DFT results

Formula & Symmetry & System & Functional & Calculated energy gap [eV] & observed \\
\hline
GaInO3 & R3c & - & GW (G₀W₀@PBEsol) & 3.13 & GaInO3 (β-Ga2O3 type, C2/m): band gap = 3.3 eV (approximate) \\
Rb$_2$Ba$_2$Ir$_2$O$_9$ & P$\bar{3}$m1, trigonal & - & r2SCAN & 0.67 & - \\
sodium tribromide & R$\bar{3}$m, rhombohedral & - & DD-r2SCANH with spin-orbit coupling & 3.48 & - \\
Ba$_2$TaMoO$_6$ & P4/mmm, tetragonal & - & HSE06 & 2.17 & - \\
LiLuMgSe$_3$ & R3m, rhombohedral & - & HSE06 & 2.90 & - \\
CaAlSiH & P3m1, trigonal & with the lattice vectors of SrAlSiH & HSE06@PBE & 0.93 & - \\
CsK$_3$B$_{12}$H$_{32}$ & Pmm2, orthorhombic & - & G0W0 with spin-orbit coupling & 8.76 & - \\
thiogallate-type cadmium thioaluminate & - & - & PBE & 2.70 & band gap = 4.2 eV (tetragonal, approximate) \\
K$_2$CO$_2$(CO$_3$) & Amm2, orthorhombic & - & r2SCAN & 2.96 & - \\
4H-elemental silver & - & -4.5% biaxial strain in (0001), no Poisson relaxation & PBE & 0.00 & unstrained Ag (Fm-3m): band gap = 0 eV (a metal, no gap) \\
InScN2 & P3m1 & on the lattice of InAlN2 & HSE03 & 2.75 & - \\
AuLi7N2 & No. 65 & - & HSE06 & 0.29 & - \\
Ge$_3$Si & P3m1, trigonal & -0.5% [0001] uniaxial strain & HSE06 & 0.58 & - \\
VGeSi & I4mm, tetragonal & with the lattice vectors of WGeSi & r2SCAN & 0.00 & - \\
(11$\bar{2}$0) YScAl$_2$N$_4$ surface & R$\bar{3}$m, rhombohedral & thickness t = 7.8 Å & PBEsol & 0.74 & - \\
CsNaS & P4/nmm & at 0.5 GPa & r2SCAN & 3.05 & - \\
K3Sc2Sb3 & C2/m & - & r2SCAN & 0.90 & - \\
ScAlN2 & P4/mmm & +2.4% uniaxial strain along [110] & WC & 0.61 & - \\
SBrCl$_3$ & Pc, monoclinic & - & HSE06 & 3.05 & - \\
MgZnSSe & P3m1, trigonal & - & r2SCAN & 2.31 & - \\
SrInGaTe$_4$ & I$\bar{4}$, tetragonal & - & HSE06 & 2.04 & - \\
LaYTaNbO8 & P2 & - & WC & 3.52 & - \\
(0001) indium surface & P6$_3$/mmc, hexagonal & thickness t = 5.5 Å & revPBE & 0.00 & bulk In (I4/mmm): band gap = 0 eV (a metal, no gap) \\
lanthanum sulfide bromide & P4/nmm, tetragonal & - & PBEsol & 0.88 & - \\